Reported measurements

Ag2HgGeS4 (Pmn21, 16 atoms per cell) by measurement -> unit cell volume 363.5 Å³, or 22.72 Å³ per atom
FeRh (CsCl, Pm-3m, Z = 1, antiferromagnetic phase) by measurement -> unit cell volume 26.65 Å³, or 13.33 Å³ per atom
KCN7 (P21/c, 36 atoms per cell, 100 K, diffraction) by measurement -> unit cell volume 517 Å³, or 14.36 Å³ per atom
Ag3AsS3 (proustite, R3c, hexagonal axes, Z = 6) by measurement -> unit cell volume 877.8 Å³, or 20.90 Å³ per atom
SrMgNiH4 (P213, Z = 4, diffraction) by measurement -> unit cell volume 327.8 Å³, or 11.71 Å³ per atom
RuGe (cubic, P213, 8 atoms per cell) by measurement -> unit cell volume 114.1 Å³, or 14.26 Å³ per atom
CoAl2O4 (H1_1 (spinel type), Fd-3m, Z = 8, diffraction) by measurement -> unit cell volume 531.4 Å³, or 9.49 Å³ per atom
Dy2O2Bi (ThCr2Si2 type, I4/mmm, Z = 2, excess O incorporated, nominal Dy2O2Bi1.2 + 0.5 CaO, powder XRD Rietveld) by measurement -> unit cell volume 200.3 Å³, or 20.03 Å³ per atom
RhS2 (Pa-3, Z = 4, diffraction) by measurement -> unit cell volume 174.2 Å³, or 14.52 Å³ per atom
NiTi2 (η, Fd-3m, 96 atoms per cell) by measurement -> unit cell volume 1405 Å³, or 14.63 Å³ per atom
LiSi6Ni6 (P6/mmm, Z = 3, diffraction) by measurement -> unit cell volume 469.1 Å³, or 12.03 Å³ per atom
AgBr (fcc, Fm-3m, 8 atoms per cell) by measurement -> unit cell volume 192.1 Å³, or 24.01 Å³ per atom
C7H6Br2 (P-1, Z = 2, 100 K, diffraction) by measurement -> unit cell volume 368.3 Å³, or 12.28 Å³ per atom
TiBr4 (cubic, SnI4 type, Pa-3, 40 atoms per cell) by measurement -> unit cell volume 1424 Å³, or 35.60 Å³ per atom
C4H2F2NO2 (C2/c, 88 atoms per cell, 299 K, diffraction) by measurement -> unit cell volume 963.7 Å³, or 10.95 Å³ per atom
NaAgN2O4 (F222, Z = 8, diffraction) by measurement -> unit cell volume 916.5 Å³, or 14.32 Å³ per atom